Simulation summary

* Ga₂Sr₃O₅Cl₂ in #19: r2SCAN meta-GGA average QTAIM charge of Sr 1.64 e, average QTAIM charge of Ga 1.90 e, average QTAIM charge of O -1.41 e, average QTAIM charge of Cl -0.84 e
* Al₄Ir₃NiLa₂ in #115: r2SCAN meta-GGA partial DOS of La 5d states at EF per eV and La atom 0.68, partial DOS of La 4f states at EF per eV and La atom 0.084, partial DOS of Ni 3d states at EF per eV and Ni atom 0.47, partial DOS of Ir 5d states at EF per eV and Ir atom 0.42, partial DOS of Al 3p states at EF per eV and Al atom 0.43
* Y₆O₆TeS₂ in #162: MACE-MPA-0 (machine-learned potential) ΔEf -3.1 eV atom⁻¹
* Ga₂Ca₆O in #14, (001) surface, outermost layer Ca, subsurface 2 Ga and, on the other side, outermost layer 2 Ca, subsurface O: r2SCAN meta-GGA surface energy γ̄ (mean of top and bottom surfaces) 0.71 J/m2, mean direction-averaged surface stress (tensile positive) 0.1 N/m
* ε-Bi₂O₃, biaxially strained by -1.2% in the (001) plane: HSE06 hybrid DFT calculated energy gap 3.2 eV; vs lab value: unstrained Bi2O3 (cubic): band gap 2.9 eV (300 K, approximate)
* ZnKSb in #194: r2SCAN+rVV10 mean atomic volume 30 Å^3/atom; vs lab value: volume 31.24 Å³/atom (diffraction)
* SnRh₄Mg₃ in #229: r2SCAN meta-GGA ΔEf -0.6 eV atom⁻¹
* PdLaSb₃ in #57: r2SCAN+rVV10 elastic tensor component C11 107 GPa, elastic tensor component C12 49.7 GPa, elastic tensor component C13 50.6 GPa, elastic tensor component C22 138 GPa, elastic tensor component C23 43.4 GPa, elastic tensor component C33 144 GPa
* beta-Ga2O3 in C2/m, Ge on Ga's site next to Ti on Ga's site: HSE06 hybrid DFT (remark: shallow levels aren't counted) upper limit of the stable charge-state range 2 e, most negative stable charge state 1 e
* Cd₃HgTe₄ in #115: HSE06 + SOC undoped Seebeck coefficient α at 600 K (scattering rate ∝ DOS) -694 uV/K, undoped Seebeck coefficient α at 900 K (scattering rate ∝ DOS) -459 uV/K
* 2H-WSe₂, rhenium replacing tungsten: HSE06 hybrid DFT (remark: the donor level of Re_W is probably too deep; shallow levels aren't counted) upper limit of the stable charge-state range 1 e, most negative stable charge state -1 e
* Ag₆La₅Ba in #65: r2SCAN meta-GGA ρλ product along the least favorable axis 18.6 ×10⁻¹⁶ Ω m²
* Sr2Ca4Bi3F2 in I4/mmm: r2SCAN+rVV10 intraband plasma frequency 1.77 eV, RMS Fermi velocity 2.60 ×10⁵ m/s, ρλ 43.9 ×10⁻¹⁶ Ω m², minimum unscreened plasma frequency 0.71 eV, plasma frequency along the direction where it is highest 2.11 eV, electrical resistivity times electron mean free path (ρ·λ) for transport along the best axis 31.7 ×10⁻¹⁶ Ω m²
* Nb₂MnO₆ in #60: HSE06 hybrid DFT electronic dielectric constant 4.83, optical refractive index 2.20, birefringence δ 0.109, optical reflectivity at photon energies below Eg 0.140, clamped-ion polarisability 14.2 Å³ per formula unit
* FeAsS in P21/c, at 600 K: r2SCAN meta-GGA a-axis lattice thermal conductivity 14 W/(m K), κL along b 14 W/(m K), κL along c 14 W/(m K)
* FrICl₂ in #166: r2SCAN+rVV10 average Bader volume of Fr 40.9 Å3, average Bader volume of I 39.3 Å3, average Bader volume of Cl 30.9 Å3
* La3ONS2 in C2/m, Mg on La's site, site 4i at 0.2 0 0.67: r2SCAN with HSE06 band edges (0/-) defect level above the top of the valence band 0.81 eV, (0/-) defect level below the bottom of the conduction band 2.12 eV
* Zn₃AsI₃ in #25, (010) surface: r2SCAN+rVV10 surface energy per unit area 0.3 J/m2
* Ni₁₄NbHf in #123: r2SCAN meta-GGA partial DOS of Hf 5d states at EF per eV and Hf atom 0.15, partial DOS of Nb 4d states at EF per eV and Nb atom 0.36, partial DOS of Ni 3d states at EF per eV and Ni atom 0.70
* C₁₂H₈N₂O₄ in #2: HSE06+D3 a-axis lattice constant 3.733 angstrom, unit-cell edge length b 6.356 angstrom, c 10.71 angstrom, ρ_calc 1.636 g/cm3, average nearest-neighbor distance 1.157 angstrom, minimum first-shell coordination distance d_min of N 1.322 angstrom; vs lab value: a = 3.738, b = 6.393, c = 10.779 Å (single crystal, 298 K, single-crystal X-ray diffraction, on the paper's own axes)
* C₂₀H₁₀F₂N₂O₂ in #2: r2SCAN+rVV10 average QTAIM charge of C 0.26 e, average QTAIM charge of H 0.11 e, average QTAIM charge of O -1.18 e, average QTAIM charge of N -1.28 e, average QTAIM charge of F -0.69 e
* CaLaZn2As2 in P-3m1: DFT (PBEsol) bulk elastic modulus 61 GPa
* ZnBa₃ON₂ in #123, fluorine replacing oxygen: HSE06 hybrid DFT (remark: further charges may be stable) (+/0) defect level above the top of the valence band 1.29 eV, (+/0) defect level below the bottom of the conduction band 0.00 eV
* chalcopyrite-type ZnSiP₂, biaxially strained by +1% in the (001) plane: MACE-MPA-0+D3(BJ) (machine-learned potential) energy relative to the unstrained structure 1.349 meV/atom, ⟨σ∥⟩ (tension positive) 1.132 GPa
* V2ZnC in P63/mmc: r2SCAN meta-GGA average QTAIM charge of V 1.19 e, average QTAIM charge of Zn -0.55 e, average QTAIM charge of C -1.82 e
* InCuAg₄ in #123, (110) surface, 8.4 Å slab: r2SCAN+D3(BJ) work function 4.3 eV
* olivine MnMgSiO₄, T/K = 300: r2SCAN+U wavenumber below which modes carry 50% of the heat in a polycrystal with 100 nm grains 102 1/cm, wavenumber below which modes carry 90% of the heat in a polycrystal with 100 nm grains 276 1/cm
* HfTa on amorphous SiO2: r2SCAN with HSE06 band edges (remark: a learned potential made the glass; doubtful) p-type barrier height 5.435 eV
* WFeO₄ in #60: r2SCAN+U Néel temperature 14 K, mean-field transition temperature TMF 26 K, Curie-Weiss temperature θCW -33 K, magnon band width 3.8 meV, largest spin-wave velocity 1.7 km/s, min. magnon speed 0.34 km/s; vs lab value: WFeO4 (wolframite, P2/c): Néel temperature 76 K
* HgRb₂Br₃Cl in #71: r2SCAN+rVV10 ΔEf -1.4 eV atom⁻¹
* C-type Sc₂O₃, scandium-site vacancy next to fluorine replacing oxygen: HSE06 hybrid DFT (remark: the host may rearrange around F_O–v_Sc(+1)) net spin moment at charge +1 1 μ_B
* GeSb₂Te₄ in #160, small hole polaron: r2SCAN+rVV10 (remark: no self-trapped carrier was found) energy gain upon self-trapping 0.00 eV